First-principles data

[DFT (r2SCAN)] GdVO4 (space group I41/a): magnetic moment = 0.00 μB/atom
[DFT (r2SCAN)] rhombohedral HfTi2Sn2C2 (space group R-3m): magnetic moment = 0.00 μB/atom
[DFT (r2SCAN)] rhombohedral La2MgGeO6 (space group R-3): formation energy = -3.13 eV/atom
[DFT (r2SCAN)] tetragonal ZnMnSnO4 (space group P4_122): density = 5.99 g/cm³, energy above competing phases = 27 meV/atom, cohesive energy = 4.54 eV/atom
[r²SCAN+U] tetragonal YFeO4 (space group I4_1/amd): other spins edge below the valence band top = 1.24 eV, other spins edge above the conduction band bottom = 0.97 eV
[revPBE+D3] spinel LiTi2O4 (space group Fd-3m) (remark: without LO-TO splitting): highest zone-center phonon = 635 cm-1 [experimental value: LiTi2O4 (Fd-3m): highest zone-centre phonon = 625.4 cm⁻¹ (film, 294 K, polarised Raman scattering)]
[PET-OMAD-S (machine-learned potential)] trigonal BaCd2P2 (space group P-3m1) (remark: without LO-TO splitting): highest zone-center phonon = 254 cm-1 [experimental value: highest zone-centre phonon = 262 cm⁻¹ (powder, Raman)]
[r²SCAN+SOC] tetragonal Ba4BiSbO (space group I4mm), p-type carriers (remark: The undoped crystal's own electrons and holes change the coefficient by 10 μV/K or more up to 10¹⁹ per cm³ at 900 K, and the second set's often at heavier doping and lower temperature too. Those values hang on the gap, and on giving electrons and holes the same relaxation time. r2SCAN usually makes a gap too narrow. HSE06 gives these bands a gap of 0.70 eV): Seebeck coefficient at 900 K (doping 1e+18 per cm³) = 151 μV/K, Seebeck coefficient at 900 K (doping 1e+19 per cm³) = 317 μV/K, Seebeck coefficient at 900 K (doping 1e+20 per cm³) = 157 μV/K, Seebeck coefficient at 900 K (doping 1e+21 per cm³) = 76 μV/K
[DFT (r2SCAN)] Li2SO4·H2O (space group P21): mean on site force constant (Li) = 78 N/m, mean on site force constant (H) = 277 N/m, mean on site force constant (S) = 1275 N/m, mean on site force constant (O) = 414 N/m
[DFT (r2SCAN)] tetragonal TiNbCu2Si4 (space group P4mm): volume = 13.8 Å³/atom
[r²SCAN+U] triclinic RbHg2FeF8 (space group P-1): magnetic moment = 0.00 μB/atom
[r²SCAN+rVV10] Nd7B8C8Te2SeS2 (space group P1): density = 6.19 g/cm³, energy above competing phases = 24 meV/atom, states at Fermi level = 0.16 per eV per atom
[DFT (r2SCAN)] orthorhombic ZrRh (space group Pnma): unscreened plasma energy of free electrons = 3.15 eV, least unscreened plasma energy over polarisations = 2.80 eV, lowest plasmon = 12.93 eV, sunlight absorbed by an opaque piece = 45 %, daylight through a 10 nm film = 22 %, width of hyperbolic range = 0.00 eV
[HSE06+SOC] orthorhombic LaInTe2 (space group Amm2): undoped conductivity over relaxation time (300 K) = 0.0011 ×10¹⁸ per Ω m s, undoped conductivity over relaxation time (600 K) = 0.15 ×10¹⁸ per Ω m s, undoped conductivity over relaxation time (900 K) = 1.0 ×10¹⁸ per Ω m s
[hybrid DFT (HSE06)] Cs2TeCl4F2 (space group I4/mmm): calculated least direct gap = 3.78 eV, calculated band gap with spin-orbit coupling = 3.31 eV, calculated least direct gap with spin-orbit coupling = 3.66 eV
[r²SCAN+rVV10] tetragonal Ag6TaVS8 (space group P-4m2): electron mass (in the ab plane) = 19 m_e, electron mass (along c) = 2.0 m_e
[DFT (r2SCAN)] Ca2RhAg (space group P4/mmm): states at the Fermi level = 0.32 per eV per atom
[hybrid DFT (HSE06)] C16H14CdN6 (space group P21/c): calculated least direct gap = 2.90 eV, calculated band gap with spin-orbit coupling = 2.90 eV
[r²SCAN+U+rVV10] LiTlMn2Br6 (space group C2/c): energy above hull = 100 meV/atom, density = 4.21 g/cm³, formation energy with spin-orbit coupling = -1.184 eV/atom
[revTPSS] tetragonal InGa2Al2P5 (space group I-4m2), cell parameters taken from InGa2Al2As5: calculated smallest direct gap = 1.151 eV
[DFT (r2SCAN)] Sc4MgHf (space group P4/mmm): elastic constant (C11) = 122 GPa, elastic constant (C12) = 11.2 GPa, elastic constant (C13) = 47.5 GPa, elastic constant (C33) = 81.8 GPa, elastic constant (C44) = 52.7 GPa, elastic constant (C66) = 21.1 GPa
[DFT (r2SCAN)] cubic Tb2MnGa6 (space group Fm-3m): formation energy = -0.60 eV/atom
[r²SCAN+rVV10 with HSE06 band edges] P2/c ScNbO4(110) on F-43m LiAlGe(110), fit 2: valence offset (film less substrate) = -4.80 eV, conduction offset (film less substrate) = 0.0150 eV
[DFT (r2SCAN)] orthorhombic Nb2Ru3Ga (space group Cmmm): resistivity times mean free path along worst axis = 48.2 ×10⁻¹⁶ Ω m²
[DFT (r2SCAN)] orthorhombic Rh2IrGa4 (space group Cmmm) (remark: metallic, and in good metals electrons carry most of the heat): bulk over shear modulus = 2.75, longitudinal sound speed = 5.05 km/s, transverse sound speed = 2.50 km/s, mean sound speed = 2.80 km/s, Debye temperature = 339 K, minimum lattice thermal conductivity = 0.92 W/(m K)
[DFT (r2SCAN)] tetragonal lanthanum vanadate: electronic permittivity = 3.91, ionic permittivity = 8.05, refractive index = 1.98, birefringence = 0.207, reflectance below the gap = 0.108, electronic polarisability = 10.7 Å³ per formula unit
[r²SCAN with HSE06 band edges] monoclinic Ba2BiTaO6 (space group C2/m), point defect v_Ba, at the chemical potential limit most favorable to the defect (remark: The perfect crystal gains by a distortion that a defect or a carrier set off in another calculation, so it is probably unstable at 0 K, and these numbers are for the undistorted form): formation energy with Fermi level at valence band top (charge -2) = 2.68 eV
[r²SCAN+rVV10] monoclinic In3AsP2 (space group Cc), absolute temperature 300 K: frequency below which heat is carried (50%) = 37 cm-1, frequency below which heat is carried (90%) = 74 cm-1
[DFT (r2SCAN)] rhombohedral Bi2Sn2Te3 (space group R-3m): root-mean-square Fermi velocity = 6.52 10⁵ m/s, plasma frequency along a = 4.68 eV, plasma frequency along b = 4.68 eV, plasma frequency along c = 4.61 eV
[vdW-DF3-opt1] tetragonal Ba2ScAgO4 (space group P4/mmm): volume = 17.6 Å³/atom
[DFT (r2SCAN)] cubic zinc hexafluorozirconate: distance to the next valence band = 0.00 eV
[DFT (r2SCAN)] monoclinic Mn2Pd3Sn (space group C2/m) (remark: metallic, and in good metals electrons carry most of the heat): bulk over shear modulus = 3.12, longitudinal sound speed = 4.54 km/s, transverse sound speed = 2.15 km/s, mean sound speed = 2.42 km/s, Debye temperature = 287 K, minimum lattice thermal conductivity = 0.78 W/(m K)